When TaBiO4 (space group Pnna, No. 52) is calculated with vdW-DF-cx, the cell parameter a is 5.658 Å, the lattice parameter b is 11.750 Å and the lattice parameter c is 4.973 Å. When it is measured, a = 5.638, b = 11.773, c = 4.961 Å (diffraction, on the paper's own axes).
When W2VAlO8 (space group P2/c, No. 13) is calculated with r2SCAN+U, the Al phonon band center is 387 cm⁻¹, the V phonon band center is 302 cm⁻¹, the W phonon band center is 183 cm⁻¹ and the O phonon band center is 482 cm⁻¹.